DFT-PBEsol predicts that Al2Ga2Mg [I4/mmm, tetragonal] (remark: without LO-TO splitting) has a highest-frequency Γ mode without LO–TO splitting of 303 1/cm.

AM05 predicts that cubanite (CuFe2S3) [Pnma] (remark: it relaxed far from the starting structure) has a cell length a of 5.885 Å, a b-axis length of 9.638 Å and a cell parameter along the c axis of 6.287 Å. Experimentally, CuFe2S3 (Pnma) has a = 6.23, b = 11.12, c = 6.46 Å (diffraction, on the paper's own axes).

DFT-r2SCAN predicts that AgCuNi2N [P4/mmm, tetragonal] has a reflectance at a wavelength of 450 nm of 40 %, a reflectance at a wavelength of 550 nm of 47 %, a reflectance at a wavelength of 633 nm of 43 % and a reflectance at a wavelength of 650 nm of 42 %.

r2SCAN+rVV10 shifted to the HSE06 gap predicts that InHCl [I4/mmm, tetragonal] has a refractive index extrapolated to infinite wavelength of 2.07, a high-frequency dielectric constant ε_∞ of 4.30, a n at 589 nm of 2.20, a long-wavelength Δn of 0.026, a birefringence at 589 nm of 0.046 and an Abbe no. of 12.